DFT results

hexagonal Ir3Ni (space group P-6m2) by PET-OMAD-S (machine-learned potential) (remark: without LO-TO splitting) → highest zone-center phonon 260 cm-1
orthorhombic Zn4Te3S (space group Pmn2_1) by r2SCAN+rVV10 → density 5.47 g/cm³, energy above competing phases 28 meV/atom, cohesive energy 2.78 eV/atom
C15 Rh2La (space group Fd-3m) by PET-MAD-S 1.6 (machine-learned potential) → volume 18.8 Å³/atom [measured: volume = 18.63 Å³/atom (diffraction)]
trigonal LaAl2Ge2 (space group P-3m1) by r²SCAN → formation energy -0.55 eV/atom
rhombohedral MgMnVTe3 (space group R3m) by r2SCAN+rVV10 → largest atomic moment 4.35 μB, magnetisation 0.15 T, lead of parallel spins over the best other order -114 meV per magnetic atom
cubic LiIrPtAl (space group F-43m) by GGA-PBEsol → resistivity at 300 K 2.4 μΩ cm
calcite-type indium borate by GGA-PBEsol → lowest optical phonon at the zone centre (negative if imaginary) 149.5 cm⁻¹, mean lattice thermal conductivity at 300 K 15.79 W/(m K), lattice thermal conductivity across the c axis at 300 K 15.86 W/(m K), lattice thermal conductivity along the c axis at 300 K 15.67 W/(m K), mean lattice thermal conductivity at 300 K with a single isotope of each element 15.93 W/(m K)
trigonal MgZnTe2 (space group P3m1) by PET-OMAD-S (machine-learned potential) → volume 30.6 Å³/atom
La3Mg (space group Pm-3m) by r²SCAN → formation energy -0.04 eV/atom
monoclinic CsPtO2 (space group C2/m) by r²SCAN → largest atomic moment 0.26 μB, magnetisation 0.00 T, lead of parallel spins over the best other order -17 meV per magnetic atom
trigonal CsCu3Te2 (space group P-3m1) by r²SCAN → formation energy -0.33 eV/atom
Mo5Re3 (space group Im-3m) by r²SCAN → volume 15.3 Å³/atom